compound & space group & system & method & remark & result & experiment \\
\hline
NpCs₅O₅ & C2/m & - & r²SCAN+U & - & states at the Fermi level 0.054 per eV per atom & - \\
CuTaGe₂ & P4/nmm & - & r²SCAN+rVV10 & - & energy of formation -0.19 eV per atom & - \\
ZnCdMgO₃ & P3̄m1 & under uniaxial strain of -2% in the [0001] direction & hybrid DFT (HSE06) & - & calculated band gap 2.75 eV & - \\
InAg₂NaF₆ & P2₁/c & - & DFT (r2SCAN) & - & hole mass (along b) 9.5 m_e; hole mass (along a) 12 m_e & - \\
RhLiTe₂ & P3̄m1 & - & PET-OMat-S (machine-learned potential) & - & bulk modulus 51 GPa & - \\
TiCr₄Se₈ & P3̄m1 & - & DFT (r2SCAN) & - & bulk modulus 49 GPa & - \\
TiNa₂TeO₆ & R3 & (0001)-plane biaxial strain: -2.4% & hybrid DFT (HSE06) & - & lowest optical phonon at the zone centre (negative if imaginary) 162.3 cm⁻¹ & - \\
In₂Li₂SiS₆ & Cc & - & r²SCAN+D3 & - & lattice constant a 12.080 Å; lattice constant b 6.977 Å; lattice constant c 12.060 Å; cell angle β 110.28 degrees & a = 12.074, b = 7.022, c = 12.08 Å (single crystal, 296 K, single-crystal diffraction, on the paper's own axes) \\
AcNaFr₂Cl₆ & Fm3̄m & - & hybrid DFT (HSE06) & - & calculated band gap 6.26 eV & - \\
KVHBP2O9 & P-1 & - & r²SCAN+U shifted to the HSE06 gap & - & onset of direct absorption at 1 per μm 3.27 eV; calculated onset above band gap 0.04 eV; onset of direct absorption at 10 per μm 5.42 eV; direct absorption at 589 nm 0.00 per μm; efficiency of an ideal solar cell 0.5 μm thick by direct absorption 1.7 % & - \\
ZrSrF₆ & Fm3̄m & - & PET-MAD-S 1.6 (machine-learned potential) & - & lowest optical phonon at the zone centre (negative if imaginary) 20.44 cm⁻¹ & - \\
HfZrO4 & Pc & Sr on Hf's site next to Ti on Hf's site, an ordered alloy & DFT (r2SCAN) & - & binding energy (positive if they attract) (Sr_Hf(-2) + Ti_Hf(0) → Sr_Hf–Ti_Hf(-2)) 0.31 eV; binding energy (positive if they attract) (Sr_Hf(-2) + Ti_Hf(-1) → Sr_Hf–Ti_Hf(-3)) -0.19 eV; binding energy (positive if they attract) (Sr_Hf(-2) + Ti_Hf(-2) → Sr_Hf–Ti_Hf(-4)) -0.41 eV & - \\
Nb₂TaS₆H₃ & Cm & - & DFT (LDA) & doubtful & mean electron mass 0.63 electron masses & - \\
Fe₈Hf₃Mg & R3m & - & DFT (r2SCAN) & metallic, and in good metals electrons carry most of the heat & bulk over shear modulus 1.65; longitudinal sound speed 4.95 km/s; transverse sound speed 2.87 km/s; mean sound speed 3.18 km/s; Debye temperature 391 K; minimum lattice thermal conductivity 1.0 W/(m K) & - \\
MgSnN2 & I-42d & - & DFT (r2SCAN) & - & calculated least direct gap with spin-orbit coupling 1.50 eV & MgSnN2 (alloy, Fm-3m): band gap 2.3 eV \\
GaSe₂ & P1̄ & - & r²SCAN+rVV10 shifted to the HSE06 gap & - & calculated onset above band gap 0.10 eV; onset of direct absorption at 10 per μm 3.24 eV; direct absorption at 589 nm 1.4 per μm; efficiency of an ideal solar cell 0.5 μm thick by direct absorption 24.7 % & - \\
film of HgCdTe₂(001) [zincblende (100)] on Ca₄Al₆O₁₃(100) & - & - & r²SCAN+rVV10 & - & work of separation 0.45 J/m²; shortest distance across 2.39 Å; interface dipole 0.73 eV & - \\
Hf₄BaN₆ & Cmcm & - & DFT (r2SCAN) & - & calculated band gap 0.75 eV & - \\
Ca3Ir2Ga4 & C2/m & - & DFT (r2SCAN) & - & states at the Fermi level 0.39 per eV per atom & - \\
BaHgSe₂O₆ & R3̄ & - & DFT (r2SCAN) & - & mean Bader basin volume (Ba) 26.4 Å³; mean Bader basin volume (Hg) 18.2 Å³; mean Bader basin volume (Se) 14.1 Å³; mean Bader basin volume (O) 16.1 Å³ & - \\
Li₂B₁₂H₁₂ & P2₁/c & - & DFT (r2SCAN) & - & energy above hull 0.0 meV/atom; cohesive energy 4.41 eV/atom; density 1.12 g/cm³ & Li2B12H12 (cubic, Pa-3): density 1.178 g/cm³ (X-ray density, powder X-ray diffraction) \\
NpN₂ & Fm3̄m & - & DFT (r2SCAN) & - & energy of formation -1.15 eV per atom & - \\
Pb3LaRhTi3O12 & R3 & - & hybrid DFT (HSE06) & - & calculated band gap 3.03 eV & - \\
BiSb₃Se₈ & P1 & - & r²SCAN+D3(BJ) & - & energy of mixing from SbSe2 and BiSe2 in the C2/m structure 0.873 meV/atom & - \\